| Element | Ionization potential (eV) |
|---|---|
| chlorine (Cl) | 12.97 |
| niobium (Nb) | 6.76 |
| calcium (Ca) | 6.11 |
| antimony (Sb) | 8.61 |
| cobalt (Co) | 7.88 |
| palladium (Pd) | 8.34 |